DFT results

ZnO (F-43m), +4.5% biaxial strain in the (111) plane, other dimensions held; PBE+D3; calculated smallest valence-to-conduction band gap at the same k-point: 0.433 eV [experimental value: unstrained ZnO (zinc blende, F-43m): band gap 3.27 eV]
LiBGeO4 (I-4), +1.6% biaxial strain in the (001) plane, other dimensions held; HSE06@PBE; calculated smallest valence-to-conduction band gap at the same k-point: 6.801 eV
1T-HfSe2; GW (G0W0@PBE); calculated smallest valence-to-conduction band gap at the same k-point: 2.085 eV [experimental value: smallest direct gap 2.02 eV (1T, reflectivity)]
LiF (Fm-3m), at 1.5 GPa; HSE06@PBE; calculated smallest valence-to-conduction band gap at the same k-point: 11.55 eV [experimental value: LiF (Fm-3m) at ambient pressure: band gap 14.2 eV (single crystal, direct)]
antifluorite Li2O, biaxial ε∥ = -1%, (001) plane; HSE06@PBE; calculated smallest valence-to-conduction band gap at the same k-point: 7.272 eV
CdTe, (110) surface, 13.9 Å thick film; hybrid DFT (HSE06); calculated smallest valence-to-conduction band gap at the same k-point: 2.066 eV [experimental value: bulk CdTe (zincblende, F-43m): band gap 1.56 eV (300 K)]
AlB2P2As (I-4m2), +1.5% uniaxial strain along [001]; HSE06@PBE; calculated smallest valence-to-conduction band gap at the same k-point: 1.496 eV
YAlN2 (P3m1), biaxial ε∥ = +2%, (0001) plane; GW (G0W0@PBEsol); calculated smallest valence-to-conduction band gap at the same k-point: 3.011 eV